First-principles data

ε-TiH2 in I4/mmm by rev-vdW-DF2 -> density of states within about 0.2 eV of the Fermi level 0.407 states/eV per atom, mean Fermi velocity 2.307 10⁵ m/s, energy relative to the fluorite structure -2.16 meV/atom
Al2BaGe2 in I4/mmm by DFT (r2SCAN) -> magnetic moment 0.00 μB/atom
CuNaK2F6 elpasolite by hybrid DFT (HSE06) -> theoretical least direct gap 4.21 eV
Pd2B in Pnnm by r2SCAN+rVV10 -> density 9.87 g/cm³, energy above competing phases -21 meV/atom, cohesive energy 5.34 eV/atom, states at Fermi level 0.25 per eV per atom [measured: density = 9.93 g/cm³ (orthorhombic, theoretical density from lattice)]
InNa3SiO5 in Pna2_1, gap: G0W0 by the Bethe-Salpeter equation (on r2SCAN's bands, from G0W0's gap) -> theoretical photon energy of the first bright exciton (counted from G0W0's gap) 4.85 eV
BiSnLi2 in Fm-3m by r2SCAN+rVV10, from the optical spectrum -> plasma energy of the free electrons 9.15 eV
Rb2Pt3O8 in Pmma by r2SCAN+rVV10 -> density 7.09 g/cm³, energy above competing phases 18 meV/atom, cohesive energy 4.19 eV/atom
Fe2Li5N4 in I222 by DFT (PBE) -> volume 9.5 Å³/atom
TaCu3Se4 in P-43m, on the lattice of Cu3VSe4 by DFT (PBEsol) -> lowest optical phonon at the zone centre (negative if imaginary) 75.61 cm⁻¹, mean electronic relative permittivity 7.901, long-wavelength refractive index (mean over directions) 2.811, birefringence (extraordinary less ordinary index) 0.000
WS2 in P6_3/mmc, nanosheet, 2 layers by PET-MAD-S 1.6+D3(BJ) (machine-learned potential) -> cleavage energy 0.51 J/m2
Fe2K3O4 in Fddd by DFT (r2SCAN) -> largest atomic moment 3.35 μB, magnetisation 0.00 T, lead of parallel spins over the best other order -157 meV per magnetic atom
Tc2ZrPa in Fm-3m by DFT (r2SCAN) -> density 11.39 g/cm³, cohesive energy 6.49 eV/atom, states at Fermi level 0.69 per eV per atom
ZnMgO2 in R3m by revTPSS (remark: doubtful: it includes the strain energy of another functional's geometry) -> formation energy -2.01 eV/atom
K3RbF4 in Pm-3m by DFT (PBEsol) -> volume 19.5 Å³/atom
MgTe in F-43m, Sb substituting for Mg, 3.7% Sb by HSE06+D3(BJ) -> theoretical widest gap near the Fermi level 1.221 eV, theoretical gap between filled and empty levels 0.465 eV, net spin moment of the cell 1 μB, largest spin moment on one atom 0.258 μB [measured: undoped MgTe (F-43m): band gap = 3.6 eV]
Y10C4I11 in C2/m by r2SCAN+rVV10 -> magnetic moment 0.00 μB/atom
M'-TaYO4 by DFT (r2SCAN) -> density 7.53 g/cm³, energy above competing phases -67 meV/atom, cohesive energy 7.47 eV/atom [measured: TaYO4 (M' monoclinic, P2/c): density = 7.55 g/cm³ (lightly doped phosphor)]
rock-salt NaF by DFT (PBEsol) -> Poisson's ratio (Hill average) 0.234, longitudinal speed of sound in a polycrystal 5.728 km/s, transverse speed of sound in a polycrystal 3.374 km/s, elastic Debye temperature 481.1 K [measured: Poisson's ratio = 0.24, longitudinal speed of sound = 5.66 km/s (rock salt, polycrystal), transverse speed of sound = 3.323 km/s (NaCl structure, polycrystal, derived from elastic constants and density, VRH average), Debye temperature = 473 K (298 K, from elastic constants)]
rock-salt NaBr in Fm-3m by GW (G0W0 from PBE) -> theoretical smallest direct gap 6.646 eV [measured: band gap = 7.1 eV]
Al2NP in P-4m2 by DFT-LDA -> volume 14.4 Å³/atom
phase III KNO3, at 16 GPa by DFT (PBEsol) -> change in volume -31.91 %
pyrite-type PtAs2 by DFT (PBE) (remark: doubtful: it includes the strain energy of another functional's geometry) -> formation energy -0.50 eV/atom [measured: formation enthalpy = -176 kJ/mol, or -0.607 eV per atom (at 298 K, from decomposition pressures by torsion effusion)]
Mg2CaSbN in P4/mmm by LAK -> magnetic moment 0.00 μB/atom
AlInBi2S5 in P3m1 by HSE06 with spin-orbit coupling -> Rashba coefficient of the valence edge in HSE06 0.55 eV Å, overall share of the conduction edge's spins on one axis in HSE06 50 %, excess of the least direct gap over the band gap with spin-orbit coupling in HSE06 0.00 eV, overall share of the valence edge's spins on one axis in HSE06 50 %, valley splitting of the valence edge in HSE06 0.000 meV